SevenNet-l3i5 (machine-learned potential) predicts that orthorhombic ordered AlP0.75As0.25 (#38) has a frequency of the lowest Γ-point optical mode (negative values denote imaginary frequencies) of 86.47 cm^-1.
HSE06 predicts that trigonal cuprous aluminum tetrachloride (#152) has a calculated direct band gap of 4.66 eV. Experimentally, CuAlCl4 (P-42c) has an optical gap of 4.39 eV (powder, diffuse reflectance).
HSEsol predicts that tetragonal Ga4Be5B6S20 (#82) has a calculated E_g of 3.57 eV.
r2SCAN+D4 predicts that monoclinic SClF (#4) has a magnetization M of 0.00 μ_B/atom.
r²SCAN gives ScZr2C (P63/mmc) a formation energy of -0.52 eV atom⁻¹.
GGA-PBE gives orthorhombic hafnium germanate (#59) (remark: doubtful) a reciprocal of the direction-averaged inverse hole effective mass of 3.453 mₑ.
GGA-PBE gives tetragonal U2CN (#141) a ρ of 14.07 g/cm3, an energy above the convex hull of competing phases of -3 meV/atom, a crystal binding energy relative to isolated atoms of 7.14 eV atom⁻¹ and a N(E_F) of 2.10 per eV per atom.
HSE06 gives orthorhombic Fe2Ba3O7 (#63) a magnetization M of 0.00 μ_B/atom.
PBE+U gives Gd6Ir6As17 (I-43m) a largest on-site spin moment of 6.900 Bohr magnetons.
r²SCAN gives rhombohedral indium borate (#155) (remark: without LO-TO splitting) a highest-frequency Γ mode without LO–TO splitting of 1236 cm^-1.
HSE06 gives tetragonal W4PrNa5O16 (#88) (remark: 4f levels left out) a calculated direct band gap of 5.83 eV.
r²SCAN predicts that hexagonal ordered Na0.5Li0.5S (#194) has a formation energy of -1.07 eV atom⁻¹.
GGA-PBEsol predicts that tetragonal AuCsCl3 perovskite (#139) has a ρ of 4.991 g/cm3, a length of lattice vector a of 7.322 Å and a lattice parameter c of 10.83 Å. When it is measured, a = 7.495, c = 10.88 Å (tetragonal distorted perovskite, powder X-ray diffraction).
HSE06 gives TaO2F (P4/mmm) a calculated E_g of 3.08 eV. Measurements on TaO2F (perovskite-type with empty A site, Pm-3m) find a band gap of 4.1 eV (powder, diffuse reflectance).
rev-vdW-DF2 gives orthorhombic thallium bromide (#63) a ρ of 7.01 g/cm3 and an energy above the convex hull of competing phases of -168 meV/atom. Measurements on TlBr (cubic, Pm-3m) find a density of 7.56 g/cm³ (298 K).
GGA-PBE gives monoclinic Al3YO6 (#12) (-2.4% isotropic strain within the (001) plane) a calculated E_g of 4.71 eV.
r2SCAN+U gives cubic double perovskite TaCrSr2O6 a ρ of 6.81 g/cm3 and an energy above the convex hull of competing phases of -61 meV/atom.
GGA-PBE predicts that the (001) facet of monoclinic CrLi2O3 (#15) (4.7 Å thick film) has a surface energy per unit area of 0.91 J/m².
PBE0@PBE gives zinc oxide (+2.25% strain along the [0001] axis, no transverse cell relaxation) a calculated minimum vertical band gap of 3.234 eV. Experiment gives unstrained ZnO (P63mc) a band gap of 3.37 eV (powder, 10 K, photoluminescence).
r²SCAN gives Mg2HgAl (P4/mmm) a formation energy of -0.05 eV atom⁻¹.
PET-MAD-S 1.6+D3(BJ) (machine-learned potential) gives rhombohedral GaBP2 (#160) a Hill shear modulus of 82.57 GPa, a Hill-averaged Young's modulus of 199.7 GPa, a C11 of 216.8 GPa, a C12 of 51.69 GPa, a C13 of 52.71 GPa and a C33 of 292.4 GPa.
r²SCAN predicts that hexagonal TaCsB2O6 (#189) has a bulk modulus K of 119 GPa.
r2SCAN with the coupling to phonons gives orthorhombic Tc2NbHf3Ge3 (#38) an electronic heat capacity coefficient γ_el (r2SCAN functional) of 29.81 mJ/(mol K²).
r2SCAN+U gives orthorhombic NiFeO4H2 (#43) a calculated direct band gap of 0.60 eV.
r2SCAN+U predicts that 9R-CoCsF3 has a ρ of 4.96 g/cm3 and an energy above the convex hull of competing phases of -23 meV/atom.
LDA gives hexagonal magnesium diboride (uniaxially strained by -0.8% along [0001]) an electronic DOS in a window of about ±0.2 eV centered on the Fermi energy of 0.234 states/eV per atom and an average Fermi velocity of 8.391 10⁵ m/s.
PET-OMat-S (machine-learned potential) predicts that trigonal WTiN (#156) has a formation energy of -0.81 eV atom⁻¹.
HSE06 predicts that rhombohedral GaAcO3 (#167) has a V/N of 12.2 Å³/atom.
r2SCAN, from the optical spectrum gives orthorhombic Be3Th4C5 (#25) a plasma frequency of the conduction electrons of 3.11 eV.
DD-r2SCANH with spin-orbit coupling gives rhombohedral GaSr2SbO6 (#148) a DD-r²SCANH direct–fundamental gap difference E_g,dir − E_g of 0.06 eV.
r2SCAN+rVV10 gives rhombohedral MnHgF6 (#148) a ρ of 6.03 g/cm3, an energy above the convex hull of competing phases of -74 meV/atom and a crystal binding energy relative to isolated atoms of 3.51 eV atom⁻¹.
HSE06 predicts that cubic Pd3TlO4 (#225) has a calculated direct band gap of 2.72 eV.